First-principles data

According to DFT (r2SCAN), YScMn2Si2C [#8] has a magnetisation of 0.007 T and a spin polarisation at Fermi level of 5 %. Experiment gives LuN (Fm-3m) a volume of 13.53 Å³/atom (diffraction). According to PET-MAD-S 1.6 (machine-learned potential), LuN [#216] has a volume of 16 Å³/atom. According to DFT (r2SCAN), Sc3Co2In3 [#189] has a net magnetic moment of 0.0 μB/atom. At the DFT (r2SCAN) level, LaCuGe2 [#63] shows a resistivity at 300 K (a) of 28 μΩ cm, a resistivity at 300 K (b) of 70 μΩ cm and a resistivity at 300 K (c) of 30 μΩ cm. According to DFT (r2SCAN), BaAg4Cu3F12 [Im-3] has a density of 5.50 g/cm³. At the Eliashberg theory (on r2SCAN's linear response, with PBEsol's spin-orbit correction) level, HfNbC2 [#166] shows a Sommerfeld coefficient γ in r2SCAN, with any correction for spin-orbit coupling of 4.66 mJ/(mol K²), a superconducting temperature by anisotropic Eliashberg theory in r2SCAN, with any correction for spin-orbit coupling of 6.3 K, an electron-phonon coupling λ of 0.63, a superconducting temperature by isotropic Eliashberg theory of 5.9 K, a spread of the superconducting gap over the Fermi surface in r2SCAN, with any correction for spin-orbit coupling of 34 % and a London penetration depth without defects in r2SCAN, with any correction for spin-orbit coupling of 43 nm. At the hybrid DFT (HSE06) level, GaAl2P3 [#156] (+1.6% uniaxial strain along [0001], other dimensions held) shows a computed band gap of 2.3 eV. According to DFT (r2SCAN), Ba4Nb2TeO12 [#160] has a static dielectric constant of 29. At the DFT (r2SCAN) level, SrMgPd4Sb2 [#166] shows a wavelength (dip in reflectance) of 660 nm and a reflectance (dip in reflectance) of 54 %. According to r2SCAN+rVV10, amorphous silicon-tellurium-selenium (33 at.% Si, 49 at.% Te and 18 at.% Se) (remark: a learned potential made the glass) has a harmonic heat capacity (500 K) of 0.280 J/(g K) and a harmonic heat capacity (600 K) of 0.283 J/(g K). According to DFT (r2SCAN), TlPuSbO6 [Cm] has a sizes of spin moments (with spin-orbit coupling, Pu) of 1.77 μB. According to PBEsol + SOC, ScNi4Sn [F-43m] has a resistivity rise at 300 K of 0.36 % per K, a resistivity at 77 K of 10 μΩ cm, a resistivity of 8nm wire along best of three axes at 300 K of 74 μΩ cm, a current weighted mean free path at 300 K of 2.9 nm, a Drude lifetime at 300 K of 10 fs and an electronic thermal conductivity by Wiedemann Franz at 300 K of 12 W/(m K). At the r2SCAN + SOC level, BaGa2Te4 [#66] (remark: The undoped crystal's own electrons and holes change the coefficient by 10 μV/K or more up to 10¹⁸ per cm³ at 600 K and up to 10¹⁹ at 900 K, and the second set's often at heavier doping and lower temperature too. Those values, of which some even have their sign reversed, hang on the gap, and on giving electrons and holes the same relaxation time. r2SCAN usually makes a gap too narrow. HSE06 gives these bands a gap of 0.95 eV) shows a undoped Seebeck coefficient (300 K) of -556 μV/K, a undoped Seebeck coefficient (600 K) of -280 μV/K and a undoped Seebeck coefficient (900 K) of -196 μV/K. At the DFT (r2SCAN) level, MgAlB15C [#14] (no spin) shows a density of 2.68 g/cm³ and a cohesive energy of 5.93 eV/atom. According to DFT (r2SCAN), TiCo2Zn [#123] has a field gradient Vzz (Ti) of 2.08 ×10²¹ V/m², a field gradient's asymmetry (Ti) of 0.00, a quadrupole coupling size (Ti) of 12.4 MHz, a highest NQR line (Ti) of 2.66 MHz, a field gradient Vzz (Co) of -2.01 ×10²¹ V/m² and a field gradient's asymmetry (Co) of 0.00. At the hybrid DFT (HSE06) level, InTiTaO6 [#163] shows a computed band gap of 4.2 eV. According to DFT (r2SCAN), La2Ni16Al [#160] has a formation energy of -0.2 eV/atom. At the DFT (r2SCAN) level, LaPtAl [#189] (remark: metallic, and in good metals electrons carry most of the heat) shows a bulk over shear modulus of 2.77, a longitudinal sound speed of 3.93 km/s, a transverse sound speed of 1.94 km/s, a mean sound speed of 2.18 km/s, a Debye temperature of 232 K and a minimum lattice thermal conductivity of 0.56 W/(m K). At the r2SCAN+rVV10 level, CaSe2 [#205] shows a bulk modulus of 43 GPa. At the hybrid DFT (HSE06) level, a vacancy of Si next to interstitial H in HfSiO4 [I41/amd] (remark: v_Si(-4) may not be converged; v_Si can rearrange into a lower defect) shows a binding energy (positive if they attract) (Fermi level at mid-gap) of 3.83 eV and a binding energy (positive if they attract) (Fermi level at the conduction band's bottom) of -1.17 eV. According to DFT (PBEsol), BaTiN2 [#129] (remark: without LO-TO splitting) has a highest zone-center phonon frequency of 786 cm-1. According to DFT (r2SCAN), SrAg2Al2 [I4/mmm] has a permittivity at 633 nm (ε1) of -12 and a permittivity at 633 nm (ε2) of 13. At the DFT (r2SCAN) level, SrAgInSn2 [#119] shows a field gradient Vzz (In) of -7.76 ×10²¹ V/m², a field gradient's asymmetry (In) of 0.00, a quadrupole coupling size (In) of 145 MHz, a highest NQR line (In) of 24.1 MHz, a field gradient Vzz (Sn) of -11.4 ×10²¹ V/m² and a field gradient's asymmetry (Sn) of 0.46. According to r2SCAN+rVV10, amorphous Zr23.3Si10O66.7 (remark: a learned potential made the glass; this method failed its lab check; its conductivities tend to be low) has a Allen-Feldman thermal conductivity at 300 K of 0.880 W/(m K) and a thermal diffusivity at 300 K of 0.385 mm²/s. According to hybrid DFT (HSE06), a Se interstitial in Sb8Se3S9 [#2] (remark: further charges may be stable) has a transition level above valence band (+4/+2) of 0.38 eV and a transition level below conduction band (+4/+2) of 1.30 eV. According to DFT (r2SCAN), scheelite-type LuVO4 [#88] (+1.5% shear strain between [100] and [001]) has a mean distance to the nearest neighbour of 1.818 Å, a shortest distance from V to its first shell of neighbours of 1.722 Å and a longest distance from V to its first shell of neighbours of 1.726 Å. At the r2SCAN+rVV10 with HSE06 band edges level, a film of monoclinic BiScO3(010) on orthorhombic LaInO3(100) shows a valence offset (film less substrate) of 0.302 eV and a conduction offset (film less substrate) of -0.462 eV. At the DFT (PBEsol) level, V2Mn3Al [Cmmm] (-0.8% uniaxial strain along [100]) (remark: doubtful) shows a lowest optical phonon at the zone centre (negative if imaginary) of 176.9 cm⁻¹. According to DFT (r2SCAN), NaCdAlF6 [#62] has a rms displacement along one axis at 298 K (Na) of 0.129 Å, a rms displacement along one axis at 298 K (Cd) of 0.094 Å, a rms displacement along one axis at 298 K (Al) of 0.084 Å and a rms displacement along one axis at 298 K (F) of 0.118 Å. According to DFT (r2SCAN), HfNb15 [#221] has a states at Fermi level with spin-orbit coupling of 1.47 per eV per atom and a cohesive energy with spin-orbit coupling of 6.31 eV/atom. At the r2SCAN+rVV10 level, ZrSb [P213] shows a net magnetic moment of 0.0 μB/atom. At the DFT (r2SCAN) level, Ca5MnP4 [#8] shows a highest phonon frequency of 374 cm-1, a highest longitudinal phonon frequency at gamma of 374 cm-1, a mean phonon frequency of 190 cm-1, a Debye temperature of the mean phonon frequency of 365 K, a widest phonon gap of 8 cm-1 and a zero point energy of 35.4 meV/atom.